Computed values

Q: What does DFT (r2SCAN) give for an arsenic–nitrogen defect pair (AsGa–NAs) in gallium arsenide (remark: at or just beyond a band edge in HSE06)?
A: The (+/0) donor level above the valence band is -0.23 eV.

Task: estimate the hybrid DFT (HSE06) result for a silicon dopant on a zirconium site (SiZr) in baddeleyite (zirconium dioxide) (remark: some electrons of Si_Zr(-2) may be the host's own; shallow levels aren't counted).
Answer: most negative thermodynamically stable charge state -2 e

Task: estimate the DFT (r2SCAN) result for AlPtSr in Pnma, No. 62.
Answer: plasma frequency 3.75 eV, rms electron group velocity at E_F 5.08 ×10⁵ m/s, resistivity–mean free path product (ρλ) 19.2 ×10⁻¹⁶ Ω m², smallest intraband plasma frequency 3.16 eV, Drude plasma energy (maximum over directions) 4.57 eV and resistivity × MFP along the best axis 12.8 ×10⁻¹⁶ Ω m²

Task: estimate the DFT (r2SCAN) result for CsAcTeSe in R3m.
Answer: total (electronic + ionic) dielectric constant 11.0

Q: What does r2SCAN shifted to the HSE06 gap + spin-orbit coupling give for BiBr2SbSr4 in P2/m, No. 10?
A: The refractive index for 589 nm light polarised parallel to the c-axis is 2.76, the refractive index along the b axis at 589 nm is 2.79 and the refractive index at 589 nm normal to the bc plane is 2.98.

Q: What does r2SCAN+rVV10 give for Ca5Sb3 in P63/mcm, No. 193?
A: The principal EFG component V_zz at the Sb site is 4.55 ×10²¹ V/m², the η of the EFG at Sb is 0.99, the Sb quadrupolar coupling constant C_Q (absolute value) is 59.8 MHz and the highest Sb NQR frequency is 15.8 MHz.

Q: What does hybrid DFT (HSE06) give for TiIr in Cmcm?
A: The lowest optical phonon frequency at Γ (imaginary shown as negative) is 79.99 1/cm.

Task: estimate the r2SCAN+U result for BiFe2OsO8 in Cmmm.
Answer: n(Bi 6s) per atom summed over filled states 1.3, Bi 6s-band center vs. E_F (occupied states) -9.49 eV, n(Bi 6p) per atom summed over filled states 1.1, Bi 6p-band center vs. E_F (occupied states) -5.61 eV, n(Fe 3d) per atom summed over filled states 5.6 and Fe 3d-band center vs. E_F (occupied states) -6.77 eV

Q: What does r2SCAN+rVV10 give for the CuSe2(010)/Cu2HgGeS4(110) interface (remark: this method failed a lab check: work of separation)?
A: The interface separation energy is 0.62 J/m².

Q: What does DFT (r2SCAN) give for FeRh5Ti2 in Pbam, No. 55?
A: The principal EFG component V_zz at the Ti site is -0.66 ×10²¹ V/m², the η of the EFG at Ti is 0.02, the Ti quadrupolar coupling constant C_Q (absolute value) is 3.95 MHz, the highest Ti NQR frequency is 0.846 MHz, the principal EFG component V_zz at the Fe site is 1.92 ×10²¹ V/m² and the η of the EFG at Fe is 0.14.

Task: estimate the r2SCAN shifted to the HSE06 gap result for BiCsF6Rb in P-31c, No. 163.
Answer: direct absorption coefficient at 589 nm 0.00 per μm

Task: estimate the hybrid DFT (HSE06) result for Hg2SeTe3Zn2 in P3m1, No. 156.
Answer: computed min. direct gap 0.318 eV and harmonic mean of the directional hole effective masses 0.148 m₀

Q: What does hybrid DFT (HSE06) give for P2S6Sn in R3, No. 146?
A: The computed direct band gap is 2.37 eV, the computed energy gap including spin-orbit interaction is 2.16 eV and the computed direct gap E_g,dir with spin-orbit coupling included is 2.36 eV.
As measured, it has a band gap of 2.3 eV (layered rhombohedral R3, single crystal, UV-Vis-NIR transmission).

Q: What does DFT (r2SCAN) give for GaGe3Ni2 in C2221, No. 20?
A: The ρ × λ (worst axis) is 30.7 ×10⁻¹⁶ Ω m².

Task: estimate the DFT (r2SCAN) result for NaOZn in C2/m, No. 12.
Answer: heat of formation -1.20 eV/atom

Task: estimate the DFT (r2SCAN) result for Al4CaO8Sr in Imm2, No. 44.
Answer: average QTAIM charge of Sr 1.68 e, average QTAIM charge of Ca 1.63 e, average QTAIM charge of Al 2.56 e and average QTAIM charge of O -1.69 e